Simulation summary

rock-salt ZrN (Fm-3m), 2.5 GPa by optB88-vdW → average DOS within approximately ±0.2 eV of the Fermi level 0.338 states/eV per atom, average band velocity magnitude at EF 10.06 10⁵ m/s, isotropically averaged Drude plasma energy 8.721 eV, direction-averaged ρλ 6.673 10⁻¹⁶ Ω m² [experimental value: ZrN (Fm-3m): plasma energy = 7.35 eV (film, 295 K, Drude-Lorentz fit to published optical spectra)]
blue gold (AuIn2), ε_biax = -1% in the (001) plane by PW91 → average DOS within approximately ±0.2 eV of the Fermi level 0.339 states/eV per atom, average band velocity magnitude at EF 11.72 10⁵ m/s
rock-salt CdO by LDA (VWN) (remark: doubtful) → average DOS within approximately ±0.2 eV of the Fermi level 0.046 states/eV per atom
NbZrTi2N4 (P4/mmm), on the lattice of HfZrTi2N4 by TPSS → average DOS within approximately ±0.2 eV of the Fermi level 0.415 states/eV per atom
tetragonal IrHg2 (P4/mmm) by r²SCAN → average DOS within approximately ±0.2 eV of the Fermi level 0.455 states/eV per atom
orthorhombic TaW (Cmmm), (100) slab, 6.5-Å-thick slab by r²SCAN → average DOS within approximately ±0.2 eV of the Fermi level 1.380 states/eV per atom
rock-salt ScN, ε_biax = +0.75% in the (001) plane by PBEsol → average DOS within approximately ±0.2 eV of the Fermi level 0.028 states/eV per atom, energy difference ΔE with respect to the unstrained lattice 1.831 meV/atom, avg. in-plane stress (+ = tension) 3.427 GPa
MoP (P-6m2) by LDA (VWN) → average DOS within approximately ±0.2 eV of the Fermi level 0.387 states/eV per atom, average band velocity magnitude at EF 6.262 10⁵ m/s
tetragonal NiCu2Zn (P4/mmm) by LDA → average DOS within approximately ±0.2 eV of the Fermi level 0.263 states/eV per atom, average band velocity magnitude at EF 6.868 10⁵ m/s
Na2Li (I4/mcm) by PBEsol+D3(BJ) → average DOS within approximately ±0.2 eV of the Fermi level 0.467 states/eV per atom
bcc W by r²SCAN → average DOS within approximately ±0.2 eV of the Fermi level 0.386 states/eV per atom, average band velocity magnitude at EF 8.707 10⁵ m/s
hexagonal TaC2 (P6/mmm) by revPBE → average DOS within approximately ±0.2 eV of the Fermi level 0.451 states/eV per atom, average band velocity magnitude at EF 7.623 10⁵ m/s, isotropically averaged Drude plasma energy 9.864 eV, unscreened plasma energy in the basal plane 9.927 eV, ħω_p,c 9.737 eV, direction-averaged ρλ 4.559 10⁻¹⁶ Ω m²
Pd2GeSi (P21/m), (001) surface, 6.3 Å film by LDA → average DOS within approximately ±0.2 eV of the Fermi level 0.599 states/eV per atom
RuIrCuAl (P4mm) by PBEsol → average DOS within approximately ±0.2 eV of the Fermi level 0.864 states/eV per atom, average band velocity magnitude at EF 2.753 10⁵ m/s, GH 100.4 GPa, polycrystalline Young's modulus (Hill) 263.4 GPa, c11 346.6 GPa, c12 168.7 GPa
TiNbN2 (P-6m2) by PBE → average DOS within approximately ±0.2 eV of the Fermi level 0.641 states/eV per atom, average band velocity magnitude at EF 2.344 10⁵ m/s
orthorhombic Ta2MoCN2 (Amm2) by PBE → average DOS within approximately ±0.2 eV of the Fermi level 0.179 states/eV per atom